* LiCrO2 [#12], (001) in-plane biaxial strain of -1.5%: DFT (PBEsol) maximum site-projected spin moment 2.564 Bohr magnetons, strain energy per atom 4.439 meV per atom, direction-averaged in-plane stress σip (positive for tension) -5.198 GPa [experimental value: unstrained LiCrO2 (R-3m): ordered moment 2.68 μB (for Cr, neutron diffraction)]
* KNaPuCl6 [#8], (001) in-plane biaxial strain of +3%: BEEF-vdW maximum site-projected spin moment 4.329 Bohr magnetons
* MnCr2S4 [#2], lattice parameters set to MnCr2Se4 values: HSE06 hybrid DFT (remark: doubtful) maximum site-projected spin moment 4.642 Bohr magnetons [experimental value: unstrained MnCr2S4 (Fd-3m): ordered moment 4.7 μB (powder, for Mn, 4.2 K, neutron diffraction)]
* K2CrSi3O9 [P1]: PBE+U maximum site-projected spin moment 2.120 Bohr magnetons
* Na2Mn3Cl8 [#166], 120° spin configuration: r2SCAN meta-GGA maximum site-projected spin moment 4.454 Bohr magnetons, energy relative to the solution from a ferromagnetic initial guess -1.109 meV per Mn atom
* HfMn [#227], Ta on the Hf site, 1 out of 12: DFT (PBEsol) (remark: doubtful: two programs disagree under PBEsol) maximum site-projected spin moment 0.562 Bohr magnetons
* Ni2SnO4 [#227]: DFT (PBEsol) maximum site-projected spin moment 1.518 Bohr magnetons, Voigt-Reuss-Hill Poisson ratio ν_VRH 0.382, longitudinal sound velocity vl (polycrystalline) 6.186 km s⁻¹, shear sound speed (polycrystalline) 2.701 km s⁻¹, Debye temperature (elastic) 408.9 K
* Sc3VO4Br4 [Fmm2], at 3 GPa: HSE06+D3(BJ) maximum site-projected spin moment 1.639 Bohr magnetons
* Ti4CrC2N3 [#160]: HISS maximum site-projected spin moment 2.565 Bohr magnetons
* CsOsF6 [#166], +1% uniaxial deformation along [1-100], cell otherwise fixed: HSE06 hybrid DFT maximum site-projected spin moment 2.354 Bohr magnetons, strain energy per atom -0.122 meV per atom, applied uniaxial stress (σ > 0 for tension) 0.238 GPa
* Li2EuGeS4 [#121], (100) in-plane biaxial strain of -0.75%: r2SCAN meta-GGA maximum site-projected spin moment 6.541 Bohr magnetons
* NaRuF6 [R-3]: DFT-LDA maximum site-projected spin moment 2.058 Bohr magnetons
* Eu2Co3Ge5 [Ibam]: PBE+U maximum site-projected spin moment 6.670 Bohr magnetons
* Na3Cu3Zn2NiO6 [#157]: HSE06 hybrid DFT maximum site-projected spin moment 1.656 Bohr magnetons
* Mn2Cl2BrI [#8]: optB88-vdW maximum site-projected spin moment 4.587 Bohr magnetons
* NaTiAlTaO6 [R3]: WC maximum site-projected spin moment 0.419 Bohr magnetons